Simulation summary

[DFT (r2SCAN)] tungsten molybdenum carbide (WMoC₂) (Pmm2): ħω_p (intraband, unscreened) = 3.62 eV, lowest bare plasma energy over all polarisations = 3.38 eV, solar absorptance of an opaque sample = 54 %, VLT (10 nm film) = 23 %, hyperbolic window width = 0.00 eV, ⟨ε_2^inter⟩ (800–2500 nm) = 7.1
[r2SCAN+SOC] ScWMn₄ intermetallic (F-43m): MAE per unit volume = 5.46 MJ/m³, magnetic anisotropy energy (MAE) = 0.75 meV per magnetic atom
[DFT (r2SCAN)] Zr₂Ir₂Zn intermetallic (Immm): g(E_F) = 0.84 per eV per atom
[DFT (r2SCAN)] YSc₇ intermetallic (Immm): E_f = 0.05 eV/atom
[hybrid DFT (HSE06)] Ga₂GeO₄ (100) (Ama2), O-terminated, with Ga beneath, from the bulk band edges: surface electron affinity χ = 2.56 eV
[DFT (r2SCAN)] NbPN₃ (Amm2): 11 component of the elastic stiffness tensor in Voigt notation = 470 GPa, 12 component of the elastic stiffness tensor in Voigt notation = 87.0 GPa, 13 component of the elastic stiffness tensor in Voigt notation = 132 GPa, 22 component of the elastic stiffness tensor in Voigt notation = 393 GPa, 23 component of the elastic stiffness tensor in Voigt notation = 167 GPa, 33 component of the elastic stiffness tensor in Voigt notation = 248 GPa
[DD-RSH-CAM] TiP₂O₆F₂ (P-3m1): calculated band gap = 6.72 eV
[r2SCAN+rVV10] K₂HAt (Pnma): hull distance = 19 meV per atom, crystallographic density D_x = 3.71 g/cm3, energy of formation including the spin-orbit interaction = -0.823 eV/atom
[DFT (r2SCAN)] lanthanum iridium platinum germanide (La₂IrPt₃Ge₄) (P-4m2): EFG tensor eigenvalue V_zz for La = 3.84 ×10²¹ V/m², La quadrupolar asymmetry parameter η_Q = 0.37, abs(C_Q) for La = 19.1 MHz, highest-frequency La NQR line = 4.04 MHz
[hybrid DFT (HSE06)] chromium tin telluride (Cr₄SnTe₈) (R-3m): calculated band gap = 0.00 eV
[DFT-LDA] MnPtZn₂ intermetallic (I4/mmm), at 3 GPa: net magnetic moment μ = 0.90 Bohr magnetons per atom
[hybrid DFT (HSE06)] LiGaSe2 (I-42d): calculated band gap = 3.15 eV [experiment: band gap = 3.4 eV (powder, optical band gap)]